First-principles data

| Compound | Space group | Functional | Result | experiment |
|---|---|---|---|---|
| orthorhombic PbGeS2 | Pmc21 | HSE | calculated direct gap Eg^dir 1.80 eV; calculated E_gap with SO coupling 1.14 eV | - |
| monoclinic GaP3O9 | P21/c | HSE | calculated direct gap Eg^dir 7.41 eV; calculated E_gap with SO coupling 7.41 eV | - |
| ZnGe2F6 | C2/c | HSE | calculated direct gap Eg^dir 5.50 eV; calculated E_gap with SO coupling 5.50 eV | - |
| monoclinic SrSHCl | C2/m | HSE | calculated direct gap Eg^dir 5.12 eV; calculated E_gap with SO coupling 5.06 eV | - |
| monoclinic InO4N | P21/c | HSE | calculated direct gap Eg^dir 4.06 eV; calculated E_gap with SO coupling 4.06 eV | - |
| Ni-diopside (NiCaSi2O6) | - | HSE | calculated direct gap Eg^dir 6.04 eV | - |
| orthorhombic AuPt2PdO6 | Cmmm | HSE | calculated direct gap Eg^dir 1.06 eV | - |
| RbNa2Cd2F7 | I4/mmm | HSE | calculated direct gap Eg^dir 6.94 eV; calculated E_gap with SO coupling 5.38 eV | - |
| orthorhombic FeGeOS | P212121 | HSE | calculated direct gap Eg^dir 2.36 eV | - |
| monoclinic ScBa3P3 | P21/c | HSE | calculated direct gap Eg^dir 2.07 eV; calculated E_gap with SO coupling 1.99 eV | - |
| monoclinic Pb3SeS2 | C2/c | r²SCAN+rVV10 | calculated direct gap Eg^dir 0.58 eV; calculated E_gap with SO coupling 0.08 eV | - |
| Ba4ZrAs4 | P21/c | HSE | calculated direct gap Eg^dir 1.54 eV | - |
| La2Mo3O12 | C2/c | HSE | calculated direct gap Eg^dir 5.10 eV; calculated E_gap with SO coupling 5.10 eV | band gap 3.6 eV (crystalline La2Mo3O12 with isolated MoO4 tetrahedra, powder, diffuse reflectance) |
| tetragonal MnRb3Cl5 | I4/mcm | HSE | calculated direct gap Eg^dir 5.69 eV | - |
| triclinic Li7CmO6 | P1 | HSE | calculated direct gap Eg^dir 1.44 eV; calculated E_gap with SO coupling 1.36 eV | - |
| tetragonal AgCuMg2Sb2 | I-4c2 | HSE | calculated direct gap Eg^dir 0.62 eV | - |